First-principles data

Compound & Space group & Method & Result & experimental value \\
\hline
Fe4MgTi3 & R-3m, rhombohedral & SevenNet-0 (machine-learned potential) & compression modulus 150 GPa & - \\
Ba3Ir & P6_3/mcm, hexagonal & the Boltzmann equation for a metal (on r2SCAN's electron-phonon coupling, with PBEsol's spin-orbit correction) & electron mean free path λ at room temperature (r2SCAN, with any SOC correction) 7.6 nm; phonon contribution to the electrical resistivity at room temperature at the r2SCAN level, with any spin-orbit coupling (SOC) correction included 46.75 μΩ-cm; ρ(300 K) for 8 nm × 8 nm wire (r2SCAN, SOC-corrected where applicable) 67.3 μΩ-cm; electron transport relaxation time τtr at room temperature (Drude model, r2SCAN, incl. any SOC correction) 18.7 fs; electrical resistivity anisotropy ratio (max/min) 1.13; minimum eigenvalue of the electron-phonon resistivity tensor ρe-ph at room temperature 43.09 μΩ-cm & - \\
L11 silver antimony telluride & - & GGA-PBEsol & compression modulus 61 GPa & AgSbTe2 (Fm-3m): bulk modulus = 45 GPa \\
Cl5K3Mg & I4/mcm, tetragonal & r2SCAN+rVV10 & avg. Bader charge (K) 0.87 e; avg. Bader charge (Mg) 1.71 e; avg. Bader charge (Cl) -0.86 e & - \\
Al5Ni2Pt2Ru & P4mm, tetragonal & GGA-PBEsol & enthalpy of formation -0.8 eV per atom & - \\
AgGaSe2 & P42/m & MACE-MPA-0+D3(BJ) (machine-learned potential) & cell volume per atom 29 Å3/atom & AgGaSe2 (I-42d): volume = 24.42 Å³/atom (diffraction) \\
Ga3Zn3Zr2 & Pmmm, orthorhombic & r²SCAN & avg. Bader vol. (Zr) 14.7 Å3; avg. Bader vol. (Zn) 15.9 Å3; avg. Bader vol. (Ga) 18.0 Å3 & - \\
ordered Cd0.8Zn0.2F2 & R-3m, rhombohedral & HSE & theoretical smallest direct band-gap energy Eg,dir 5.66 eV; theoretical band gap with SOC 4.97 eV & - \\